First-principles data

compound; symmetry; system; functional; calculated energy band gap [eV]; expt.
ZrCuAg₂; I4̄m2, No. 119; -; HSE12s; 0.00; -
Ag₂MgSnS₄; I4̄2m, No. 121; -; r²SCAN; 0.97; -
Zn₄Fe₂Al₃Ta₃N₁₂; Pc, No. 7; -; HSE06; 2.38; -
CsEuI₂Cl; P4/mbm, No. 127; -; HSE06; 3.19; -
PtTe₅; Cmmm, No. 65; P = 4.5 GPa; HSE06; 0.00; -
CsSc(SeO₃)₂; Pnma, No. 62; at the r2SCAN geometry; HISS; 6.61; optical gap = 5.2 eV (298 K, UV-vis diffuse reflectance)
NaZnPO₄; P2₁/c, No. 14; -; HSE06; 5.87; -
Nb; Pm3̄n, No. 223; -; HSE12s; 0.00; Nb (Im-3m): band gap = 0 eV (a metal, no gap)
Ba2Cd2As3; C2/m; -; r2SCAN+rVV10; 0.33; -
Na₂LaScSeS₃; Pm, No. 6; (010)-plane biaxial strain: +1%; WC; 1.80; -
Y₄PdAl₃; P4/mmm, No. 123; -; r²SCAN; 0.00; -
C₆H₄F₄Br₂N₂; P1̄, No. 2; -; HSE06+D3; 4.78; -